DFT results

| compound | space group | case | theory | remark | volume [Å³ per atom] | measured |
|---|---|---|---|---|---|---|
| TiAs | No. 187 | -3% (0001) biaxial strain | MACE-MPA-0 (machine-learned potential) | - | 16.7 | - |
| Cr₃TlSe₅ | No. 12 | - | r²SCAN | - | 22.3 | - |
| CuIrRuSi | No. 216 | - | r²SCAN | - | 12.6 | - |
| CaLa2TiO6 | R-3 | - | r2SCAN+rVV10 | - | 13.4 | - |
| PbCdAu₆ | No. 25 | - | PET-OMat-S (machine-learned potential) | doubtful: it relaxed to a cell whose proportions differ from the given one's by over 8% | 20.1 | - |
| C₁₀H₄O₄Pb | No. 2 | - | r2SCAN+rVV10 | - | 11.5 | - |
| HoHP4O12 | P21/c | - | r²SCAN | - | 12.7 | volume 12.64 Å³/atom (296 K, diffraction) |
| Al₂Se₃ | No. 109 | - | HISS | - | 27.7 | Al2Se3 (Cc): volume 24.63 Å³/atom (diffraction) |